DFT results

Rb3Ag2MnBr8 in P-3m1, no. 164; r2SCAN+U+rVV10; μ0M 0.10 T; spin polarisation at the Fermi level 100 %
Cu4AgSn in F-43m; r2SCAN; Sn 5p electron count per atom (filled states) 3.2; normalized first moment of the occupied Sn 5p projected density of states about EF -3.80 eV
chalcopyrite AgGaS2; HSE06; calculated band gap Eg 2.2 eV; vs experiment: band gap 2.7 eV (chalcopyrite, 298 K)
ScPo (10-10) in P63/mmc, no. 194; PBEsol; surface energy 0.6 J/m²
Ba2Y2O5 in Pbam, no. 55; DD-RSH-CAM with spin-orbit coupling; calculated band gap Eg 5.7 eV
eulytite-type Bi4Ge3O12(100) on a rock-salt MgO(100) substrate, lattice match 2; r2SCAN+rVV10; work of separation 1.06 J/m²; d_min (film–substrate) 1.84 Å; interface dipole potential step ΔV 1.78 eV
YCu2As2 in P-3m1, no. 164, neutral yttrium monovacancy (V_Y), 30-site supercell, all Δμ = 0 relative to the elemental phases; HSE06 (remark: doubtful: it includes the strain energy of another functional's geometry); formation energy 5.8 eV
CoB in Pnma, no. 62, +0.8% equibiaxial strain in (001); r2SCAN; frequency of the lowest Γ-point optical mode (negative values denote imaginary frequencies) 193.5 cm⁻¹
gamma′-Fe4N in Pm-3m; r2SCAN; incompressibility 203 GPa; vs experiment: bulk modulus 144.4 GPa (cubic, powder, 300 K, synchrotron XRD in diamond anvil cell)
CaVSeO6 in P-31c, no. 163; r2SCAN; ΔE to next VB (same spin) 0.00 eV
Sc4InC2Sb in P-6m2, no. 187; r2SCAN; electric field gradient Vzz at Sb -35.1 ×10²¹ V/m²; asymmetry parameter η of the Sb EFG tensor 0.00; magnitude of the Sb quadrupole coupling constant 460 MHz; maximum antimony nuclear quadrupole resonance (NQR) frequency 138 MHz
Cs2CuCl2F4 in I4/mmm, no. 139; r2SCAN; electron effective mass for density of states calculations 6.2 m₀; 300 K effective density of conduction-band states NC 3.9e+20 cm^-3; energy difference from the first conduction band to the next with the same spin 0.45 eV; hole DOS effective mass 29 m₀; hole effective density of states (Nv) at 300 K 3.9e+21 cm^-3; ΔE to next VB (same spin) 0.87 eV
CaLaPd2In4 in Amm2, no. 38; r2SCAN; atomic volume 23 Å^3/atom
MgO in Fm-3m, vacancy of Mg next to a vacancy of O; HSE06; E(+/0) - E_VBM 0.46 eV; E_CBM - E(+/0) 6.08 eV; E(0/-) - E_VBM 3.81 eV; E_CBM - E(0/-) 2.73 eV; E(-/2-) - E_VBM 5.01 eV; E_CBM - E(-/2-) 1.53 eV
Hf15VO32 in P1, no. 1; HSE06; calculated band gap Eg 3.3 eV
cubic Ge(110)/zinc-blende BeTe(110) interface; r2SCAN+rVV10 with HSE06 band edges; VBO (Ge − BeTe) 1.11 eV
InSc3Ag2 in P4/mmm, no. 123; PET-MAD-S 1.6 (machine-learned potential); frequency of the lowest Γ-point optical mode (negative values denote imaginary frequencies) 73.79 cm⁻¹
Zr5Ga in P4/mmm; r2SCAN; volume-normalised absorption cross-section of a small spherical particle in water over 400–700 nm 15 μm²/μm³; volume-normalised absorption cross-section of a small spherical particle in water over 700–1350 nm 4.6 μm²/μm³
a-Al0.79Zr0.21Ox; r2SCAN+rVV10 (remark: a learned potential made the glass; this method failed its lab check; its conductivities tend to be low); Allen–Feldman thermal conductivity κAF at T = 600 K 1.62 W/(m·K)
MgRhF5 in C2/c, no. 15; r2SCAN (remark: has imaginary modes); ε_inf 2.76; index of refraction (n) 1.66; birefringence Δn 0.322; normal-incidence reflectivity from ε∞ 0.062; high-frequency polarizability α∞ 7.94 Å³ per formula unit; maximum polar LO phonon wavenumber 660 cm⁻¹
Ca5InGa4 in P4/mmm; r2SCAN; interband ε2 at 3 eV 8.9; interband ε2 at 5 eV 4.1
Cd4SeS3 in Pmn21, no. 31, sulfur-on-selenium antisite (S_Se), under the most favorable growth conditions for the defect; r2SCAN+rVV10 with HSE06 band edges; formation energy in the +2 charge state with the Fermi level at the valence band maximum 0.77 eV; formation energy in the 0 charge state with the Fermi level at the valence band maximum -0.03 eV
matlockite PbClF; r2SCAN; centroid of the Pb-projected phonon DOS 67 cm⁻¹; centroid of the Cl-projected phonon DOS 134 cm⁻¹; centroid of the F-projected phonon DOS 214 cm⁻¹
MnAsSe, thin film exposing the (001) face, approximately 8 Å thick, indexed in the unit cell of the ordered structure; HISS; net spin moment 0.9 μB/atom